Calculated properties

Within r2SCAN, Ti6ZnIn (space group P4/mmm) is found to have a hyperbolic bandwidth of 0.00 eV and a mean imaginary dielectric constant ε₂ due to interband transitions at wavelengths of 800 to 2500 nm of 45.

Within r2SCAN, tetragonal AlGa2P2Sb (space group I-4m2) is found to have a harmonic average of the effective mass of holes over crystal directions of 0.202 m_e.

Ag5SF5 (space group C2/m) was studied in r2SCAN, where its wavelength of the reflectance dip equals 400 nm and its R_min at the reflectivity dip equals 5 %.

Ni4N (space group Pm-3m) (+1.2% biaxial strain in the (001) plane) was studied in MS-B86bl (remark: doubtful: the cells may be in different spin or electronic states, so their differences needn't come from the stated change), where its mean density of states in a window of roughly ±0.2 eV centred on E_F equals 1.407 states/eV per atom, its spin polarization near the Fermi level equals -55.77 % and its maximum local spin moment equals 0.851 μB.

the orthorhombic O4TaW (111) surface (space group Cmmm) (top layer 2 O, then TaW, from the bulk band edges) was studied in HSE06, where its surface IP equals 4.2 eV.

monoclinic K2PbS4Th (space group P2/m) was studied in r2SCAN+rVV10, where its E_hull equals 4 meV/atom, its cohesive energy (E_coh) equals 4.60 eV per atom, its ρ equals 4.77 g/cm³ and its spin-orbit-corrected formation energy per atom equals -1.620 eV per atom.

Within LDA, orthorhombic Hg3Se4Zn (space group Amm2) (at 2 GPa) (remark: without LO-TO splitting) is found to have a highest Γ-point phonon frequency of 215 1/cm.

Within r2SCAN+rVV10, orthorhombic Ba3OP2 (space group Pbam) is found to have a m_e* along c of 0.61 m_e, an electron effective mass along b of 1.5 m_e and an effective electron mass in the a direction of 3.0 m_e.

Holes in Ge8Te7Se (space group R3m) was studied in r2SCAN with spin–orbit coupling (remark: The undoped crystal's own electrons and holes change the coefficient by 10 μV/K or more up to 10¹⁸ per cm³ at 600 K and up to 10¹⁹ at 900 K, and the second set's often at heavier doping and lower temperature too. Those values hang on the gap, and on giving electrons and holes the same relaxation time. r2SCAN usually makes a gap too narrow. HSE06 gives these bands a gap of 0.52 eV), where its thermopower at 900 K for a doping level of 1e+18 cm⁻³ equals 125 μV K⁻¹, its thermopower at 900 K for a doping level of 1e+19 cm⁻³ equals 273 μV K⁻¹, its thermopower at 900 K for a doping level of 1e+20 cm⁻³ equals 247 μV K⁻¹ and its thermopower at 900 K for a doping level of 1e+21 cm⁻³ equals 82 μV K⁻¹.

Within r2SCAN, orthorhombic AuO6PdPt2 (space group Cmmm) is found to have a 2p orbital population per O atom (occupied states) of 4.9 and an occupied O 2p band center relative to the Fermi level of -5.02 eV.

trigonal CoCu2Ni3 (space group P3m1) (under uniaxial strain of +2.4% in the [11-20] direction) was studied in EAM (force field), where its average volume per atom equals 11 Å3/atom.

Within LDA, a 2D slab of tin(IV) sulfide (under an in-plane biaxial strain of -1.2%) is found to have an IP of 6.8 eV.

Within r2SCAN, rhombohedral InS6ScY2 (space group R3) is found to have an ω_LO,max of 363 1/cm.

Within r2SCAN+rVV10, Sr3Sc2O5Br2 (space group I4/mmm) is found to have an electron effective mass in the ab plane of 0.56 m_e.

Within HSE06, positive charge carriers (holes) in rhombohedral NaS2Tm (space group R-3m) is found to have a thermopower at 300 K for a doping level of 1e+18 cm⁻³ of 568 μV K⁻¹, a thermopower at 300 K for a doping level of 1e+19 cm⁻³ of 371 μV K⁻¹, a thermopower at 300 K for a doping level of 1e+20 cm⁻³ of 188 μV K⁻¹ and a thermopower at 300 K for a doping level of 1e+21 cm⁻³ of 78 μV K⁻¹.

Within r2SCAN, Sc2NiRhAl4 (space group Amm2) is found to have a CIELAB lightness L* of 77, a redness (a*) of 1, a CIELAB b* of 3 and a metric chroma C*_ab of 3.

hexagonal BNdNi4 (space group P6/mmm) was studied in r2SCAN, where its 5d-projected local density of states at the Fermi level per eV per neodymium atom equals 0.33, its 3d-projected local density of states at the Fermi level per eV per nickel atom equals 0.34 and its 2p-projected local density of states at the Fermi level per eV per boron atom equals 0.20.

Ni2Al5 (space group C2/c) was studied in r2SCAN, where its zz component of the Ni electric-field-gradient tensor in its principal axis system equals 2.04 ×10²¹ V/m², its asymmetry parameter η of the Ni EFG tensor equals 0.56, its Ni quadrupolar coupling constant C_Q (absolute value) equals 8.01 MHz and its highest nuclear quadrupole resonance frequency of nickel equals 4.21 MHz.

LaScAgGa (space group F-43m) was studied in HISS, where its mean density of states in a window of roughly ±0.2 eV centred on E_F equals 0.521 states/eV per atom and its average v_F equals 4.088 10⁵ m/s.

AuGaS2 (space group I-42d) was studied in r2SCAN, where its lowest optical-branch frequency at the BZ center (negative for an imaginary mode) equals -46.54 1/cm.

Within r2SCAN+rVV10, the 119Sn Mössbauer spectrum of tetragonal Pb3Se4Sn (space group P4/mmm) is found to have a Sn Mössbauer shift δ (w.r.t. CaSnO3 or SnO2) of 3.74 mm/s and an asymmetry parameter η of the Sn EFG tensor of 0.00.

Within r2SCAN with spin–orbit coupling, tetragonal AsBaCo2Ge (space group I4mm) is found to have a Co orbital moment for magnetization along [110] of 0.064 μB and an orbital moment of Co for c-axis magnetisation of 0.046 μB.

GeSiO4 (space group Cmmm) (-0.8% biaxial strain in the (010) plane) was studied in HSE06, where its calculated lowest direct bandgap equals 5.479 eV.

Within PBEsol, tetragonal FeTi4 (space group I4/m) is found to have a lowest optical-branch frequency at the BZ center (negative for an imaginary mode) of 93.11 1/cm.

TmFe2Si2 (space group I4/mmm) was studied in r2SCAN, where its elastic stiffness C11 equals 190 GPa, its elastic stiffness C12 equals 118 GPa, its elastic stiffness C13 equals 84.4 GPa, its elastic stiffness C33 equals 258 GPa, its elastic stiffness C44 equals 79.2 GPa and its elastic stiffness C66 equals 104 GPa.

Within SevenNet-l3i5 (machine-learned potential), tetragonal Au6TiZn (space group P4/mmm) is found to have an average volume per atom of 18 Å3/atom.

trigonal BaCu2Ge2La (space group P-3m1) was studied in r2SCAN, where its ΔE_f equals -0.6 eV per atom.

Within r2SCAN, a neutral lanthanum monovacancy in double perovskite La2O6PtZn (La-rich chemical potentials) is found to have an unrelaxed E_form of 13.31 eV and a net magnetic moment change Δμ of 2.9 μB.

Within r2SCAN+rVV10, orthorhombic KPS4Sr (space group Pnma) is found to have an average volume per atom of 26 Å3/atom. Experimentally, KPS4Sr (Pnma) has a volume of 26.11 Å³/atom (220 K, diffraction).

LiVOsSn (space group F-43m) was studied in HSE06, where its average volume per atom equals 15 Å3/atom.

Within r2SCAN, rhombohedral Ca3MoO6 (space group R-3) (T/K = 300) is found to have a median mean free path of heat carriers of 49 nm, a median heat-carrier speed of 3.4 km s⁻¹ and a median relaxation time of heat-carrying phonons of 14 ps.

rhombohedral BaGa12Ni6 (space group R-3m) was studied in r2SCAN, where its imaginary part of the dielectric constant due to interband transitions at 3 eV equals 16 and its imaginary part of the dielectric constant due to interband transitions at 5 eV equals 8.3.